Computed values

compound; space group; system; theory; remark; result; observed
InTaO₄; #109; -; r2SCAN; -; calculated non-polar reference's band gap 3.89 eV; -
AlGaAs₂(110) with a PtAl₂ overlayer; -; -; r2SCAN; -; interface energy 0.92 J/m²; -
Sr₂Au₄Zn₃Al; #115; -; r2SCAN; -; "plasma frequency 4.63 eV; rms Fermi velocity 6.69 ×10⁵ m/s; resistivity times mean free path 16.2 ×10⁻¹⁶ Ω m²; lowest plasma frequency 3.56 eV; highest plasma frequency 5.09 eV; resistivity times mean free path along best axis 13.1 ×10⁻¹⁶ Ω m²"; -
RaMg₃Pb₂; #12; -; r2SCAN; -; volume 31.1 Å³/atom; -
RbNaPb₂As₂; #156; Sb-for-Pb substitution (site 2 of 2), on 1 of 8 sublattice sites; HSE06; -; calculated gap between filled and empty levels 0.000 eV; -
La₃NiRh; #12; -; r2SCAN; -; "electrons per atom (filled shells, Rh 4d) 8.3; band centre from the Fermi level (filled shells, Rh 4d) -2.83 eV"; -
PdMn; #123; -; PBEsol; -; volume 13.9 Å³/atom; volume = 14.84 Å³/atom (diffraction)
Rb3Br2Cl; Immm; -; r2SCAN+rVV10; -; "field gradient Vzz (Br) 0.51 ×10²¹ V/m²; field gradient's asymmetry (Br) 0.29; quadrupole coupling size (Br) 3.80 MHz; highest NQR line (Br) 1.93 MHz; field gradient Vzz (Cl) -0.42 ×10²¹ V/m²; field gradient's asymmetry (Cl) 0.66"; -
CaAuZn₂Ga; #44; -; r2SCAN; -; "mean Bader charge (Ca) 1.44 e; mean Bader charge (Au) -1.25 e; mean Bader charge (Zn) -0.11 e; mean Bader charge (Ga) 0.03 e"; -
LaSc₂Pd₄Zn; #166; -; r2SCAN; -; "interband ε2 (3 eV) 9.9; interband ε2 (5 eV) 9.2"; -
InAlSe₂; #15; -; r2SCAN+SOC; The undoped crystal's own electrons and holes change the coefficient by 10 μV/K or more up to 10¹⁸ per cm³ at 600 K and up to 10¹⁹ at 900 K, and the second set's often at heavier doping and lower temperature too. Those values, of which some even have their sign reversed, hang on the gap, and on giving electrons and holes the same relaxation time. r2SCAN usually makes a gap too narrow. HSE06 gives these bands a gap of 0.56 eV; "undoped carriers of each sign (300 K) 6.5e+15 per cm³; undoped carriers of each sign (600 K) 6.7e+17 per cm³; undoped carriers of each sign (900 K) 4.3e+18 per cm³"; -
HfAl₂Ge; #139; -; r2SCAN; -; bulk modulus 118 GPa; -
Fm-3m Al(100)/Fm-3m CaSe(100) stack; -; -; r2SCAN+rVV10; -; "shortest distance across 2.76 Å; interface dipole 1.03 eV"; -
AlBN₂; #115; -3% (110) biaxial strain; PBEsol; -; "lattice constant a 2.787 Å; lattice constant c 7.976 Å; density 3.533 g/cm³; mean distance to the nearest neighbour 1.692 Å; shortest distance from N to its first shell of neighbours 1.620 Å; longest distance from N to its first shell of neighbours 1.818 Å"; -
BiAl₂Se₄; #126; N-for-Se substitution, in the growth environment that most promotes this defect; r2SCAN+rVV10 with HSE06 band edges; further charges may be stable; "formation energy with Fermi level at valence band top (charge +1) 2.33 eV; formation energy with Fermi level at valence band top (charge -1) 3.65 eV"; -
ScAlCO; #186; Si-for-Al substitution; DD-RSH-CAM; -; "transition level above valence band (+1/0) 2.47 eV; transition level below conduction band (+1/0) 0.02 eV"; -
ScHfFe₂; #225; -; r2SCAN; -; "colour CIELAB (L*) 79; colour CIELAB (a*) 2; colour CIELAB (b*) 11; colour CIELAB (C*) 11"; -
Sc₄Pd₂AgAu; #166; -; r2SCAN; -; "interband ε2 (0.5 eV) 37; interband ε2 (0.75 eV) 15; interband ε2 (1 eV) 8.2; interband ε2 (1.25 eV) 6.6; interband ε2 (1.5 eV) 6.7; interband ε2 (2 eV) 4.8"; -
NaLi₃O₄; #1; P1 ordering; SevenNet-0+D3(BJ) (machine-learned potential); -; "shear modulus (Hill average) 24.46 GPa; Young's modulus (Hill average) 64.61 GPa; highest zone-centre vibration of the computed cell 907.5 cm⁻¹; Poisson's ratio (Hill average) 0.321; longitudinal speed of sound in a polycrystal 6.415 km/s; transverse speed of sound in a polycrystal 3.295 km/s"; -
BaPdGe₂; #63; (131) surface; r2SCAN; -; surface energy 0.62 J/m2; -
In₂GaN₂As; #156; -; HSEsol; -; volume 17.2 Å³/atom; -
CaCu2P2; I4/mmm; As substituting for P, 1 in 18; HSE06; -; substitution energy 0.24 eV; -
BaAg2TiF8; P2/m; -; r2SCAN; -; elastic constant (C46) -4.1 GPa; -
RbCaH₃; #221; hole transport; HSE06+SOC; -; "Seebeck coefficient at 600 K (doping 1e+18 per cm³) 864 μV/K; Seebeck coefficient at 600 K (doping 1e+19 per cm³) 666 μV/K; Seebeck coefficient at 600 K (doping 1e+20 per cm³) 468 μV/K; Seebeck coefficient at 600 K (doping 1e+21 per cm³) 272 μV/K"; -